Calculated properties

[r²SCAN] tetragonal Os2EuP2 (space group I4/mmm, #139): DOS at the Fermi level (SOC included) = 0.54 per eV per atom
[r²SCAN] Sr2TiPt4Sn3 (space group P-4m2): Ti 3d PDOS per atom integrated over occupied states = 2.8, normalized first moment of the occupied Ti 3d projected density of states about E_F = -1.80 eV, Pt 5d PDOS per atom integrated over occupied states = 9.1, normalized first moment of the occupied Pt 5d projected density of states about E_F = -3.49 eV, Sn 5s PDOS per atom integrated over occupied states = 1.5, normalized first moment of the occupied Sn 5s projected density of states about E_F = -7.89 eV
[r²SCAN+rVV10] 2H-MoTe2 (space group P63/mmc, #194), +2% isotropic strain within the (0001) plane: strain along the (0001) plane normal = -1.048 %
[GFN1-xTB (tight binding)] In2GaN3 (space group Pm): Debye temperature derived from elastic moduli = 327.7 K
[r²SCAN] rhombohedral ZrY2La (space group R3m, #160): lightness in the CIE L*a*b* color space = 82, CIELAB red-green coordinate a* = 1, CIELAB b* (+ yellow, − blue) = 1, chroma C* = 1
[r²SCAN] tetragonal SnGa3Ni4La2 (space group P-4m2, #115): La 5d partial density of states at the Fermi level per eV per La atom = 0.76, La 4f partial density of states at the Fermi level per eV per La atom = 0.081, Ni 3d partial density of states at the Fermi level per eV per Ni atom = 0.57, Ga 4s partial density of states at the Fermi level per eV per Ga atom = 0.060, Ga 4p partial density of states at the Fermi level per eV per Ga atom = 0.63, Sn 5s partial density of states at the Fermi level per eV per Sn atom = 0.022
[r²SCAN] tetragonal RuO2 (space group I4/m, #87): mass per unit volume = 5.60 g cm⁻³, energy relative to competing phases = 138 meV per atom, cohesive energy (E_coh) = 5.05 eV per atom, DOS at the Fermi level = 0.45 per eV per atom; vs experiment: RuO2 (P42/mnm): cohesive energy = 5.02 eV per atom (heats of formation); RuO2 (tetragonal, P42/mnm): density = 7.05 g/cm³ (298 K)
[r²SCAN + spin-orbit coupling] trigonal Cs2CeP2O8 (space group P-3m1, #164): SOC-induced valence-band spin splitting = 0.00 meV, valence-band spin-splitting coefficient α = 0.00 eV Å, spin splitting Δ_CB = 0.00 meV, linear spin-splitting coefficient of the conduction band = 0.00 eV Å
[r²SCAN] tetragonal Ni3Co2 (space group I4/mmm, #139): plasma energy = 7.00 eV, r.m.s. Fermi speed = 5.27 ×10⁵ m/s, electrical resistivity times electron MFP = 6.60 ×10⁻¹⁶ Ω m², ħω_p,min = 6.70 eV, highest plasma frequency ω_p in any direction = 7.15 eV, figure of merit ρλ along the optimal transport axis = 5.74 ×10⁻¹⁶ Ω m²
[HSE06+D3] orthorhombic GaLiSe2: calculated E_gap = 3.39 eV; vs experiment: band gap = 3.13 eV (295 K, optical transmittance)
[r²SCAN+rVV10] monoclinic UGeI6 (space group C2/m, #12): energy above the hull (EAH) = 25 meV per atom, cohesive energy (E_coh) = 3.10 eV per atom, mass per unit volume = 5.44 g cm⁻³
[r²SCAN+rVV10] monoclinic C4H7NO4 (space group P21, #4): energy above the hull (EAH) = 109 meV per atom, cohesive energy (E_coh) = 4.65 eV per atom, mass per unit volume = 1.75 g cm⁻³
[r²SCAN+rVV10 with HSE06 band edges] rocksalt BaSe (space group Fm-3m, #225): p-type doping limit above the VBM = -0.47 eV, E_C − E_F at the n-type dopability limit = -1.63 eV
[HSE] tetragonal ZrOSe (space group P4/nmm, #129), cell parameters taken from ZrOS: calculated E_gap = 0.93 eV
[GGA-PBEsol] orthorhombic Ni5Si (space group Cmmm, #65): cell length a = 3.497 Å, lattice parameter b = 10.22 Å, c = 3.477 Å
[Boltzmann equation in PET-MAD, on a structure that the potential relaxed and DFT didn't] hexagonal Ga2Se3 (space group P61, #169), temperature: 300: average κ_L at 300 K (MLIP, BTE) = 3.58 W/m·K, MLIP-BTE lattice thermal conductivity κ_L in the best-conducting direction at 300 K = 3.86 W/m·K, MLIP-BTE phonon thermal conductivity at 300 K, minimised over all directions = 3.44 W/m·K, max-to-min anisotropy ratio of the phonon thermal conductivity at 300 K from BTE calculations with a machine-learned force field = 1.12, isotopically pure mean κ_L at 300 K (MLIP, BTE) = 3.66 W/m·K, MLIP-predicted mean relative line width of the phonon modes at 300 K from the Peierls-Boltzmann equation = 1.12 %; vs experiment: Ga2Se3 (defect zinc blende, F-43m): thermal conductivity = 0.51 W/(m K) (lattice part)